According to r²SCAN, Sn and Zn on each other's sites in YZnSn in P63/mmc (charge: 0) has a close anti-site pair energy of 1.33 eV.
According to HSE06, zinc blende BeSe in F-43m, no. 216 has a computed electronic band gap of 3.48 eV. Experimentally, it has a band gap of 4.2 eV.
According to PBEsol+SOC, CeAu2Al in Fm-3m (on the lattice of CeAu2In) has a net magnetization of 0.13 μ_B/atom.
At the r2SCAN+rVV10 level, CsTmS2 in R-3m, no. 166 shows a mean on-site force constant Φ_ii of Cs of 40 N/m, a mean on-site force constant Φ_ii of Tm of 136 N/m and a mean on-site force constant Φ_ii of S of 100 N/m.
At the r²SCAN level, CaLaPdZn in F-43m shows a Bader volume averaged over Ca sites of 14.5 Å3, a Bader volume averaged over La sites of 24.0 Å3, a Bader volume averaged over Pd sites of 31.6 Å3 and a Bader volume averaged over Zn sites of 26.5 Å3.
According to r2SCAN+rVV10, a hexagonal NbN(10-10)/cubic BAs(110) stack (remark: this method failed a lab check: work of separation) has a work of separation of 0.73 J m⁻².
According to r²SCAN, TaNiIr in Cmcm, no. 63 has an intensity reflection coefficient at 450 nm of 53 %, an intensity reflection coefficient at 550 nm of 51 %, an intensity reflection coefficient at 633 nm of 52 % and an intensity reflection coefficient at 650 nm of 53 %.
According to r²SCAN, Y4RuCu2Zn in R-3m, no. 166 has a N(E_F) of 0.66 per eV per atom.
According to G₀W₀@r2SCAN, K2Nb3Br9 in C2/m, no. 12 has an onset of fast impact ionization (II) by conduction electrons in one-shot GW of 5.86 eV, a computed E_g (G0W0, as used in the ionization rates) of 2.35 eV, an onset energy of fast impact ionization for holes (G0W0) of 5.2 eV and a G0W0 electron lifetime at 15 eV above the CBM of 0.84 fs.
At the r2SCAN+rVV10 level, ZrBi3 in Cmcm, no. 63 shows an occupation n_4d per Zr atom of 3.2, a DOS-weighted average of E − E_F over occupied Zr 4d states of -1.97 eV, an occupation n_6s per Bi atom of 1.8, a DOS-weighted average of E − E_F over occupied Bi 6s states of -11.04 eV, an occupation n_6p per Bi atom of 3.2 and a DOS-weighted average of E − E_F over occupied Bi 6p states of -2.89 eV.
According to r2SCAN+rVV10 shifted to the HSE06 gap, RbEu2Br5 in I4/mcm, no. 140 has an ordinary-ray index of refraction at a wavelength of 589 nm of 1.89 and a c-axis refractive index at 589 nm of 1.82.
At the r2SCAN + SOC level, MnFeB2 in Pmn21, no. 31 shows a spin magnetisation of 1.48 T. In the lab, MnFeB2 (alloy, Pnma) shows a saturation moment per atom of 0.6816 μB (magnetometry).